The ionization energy of Si is 787 kJ/mol. The element Dy has an ionization energy of 573 kJ/mol. The ionization energy of Cs is 376 kJ/mol. The ionization energy of the Ne atom is 2081 kJ/mol. The ionization energy of Ni is 737 kJ/mol. No has an ionization energy of 639 kJ/mol.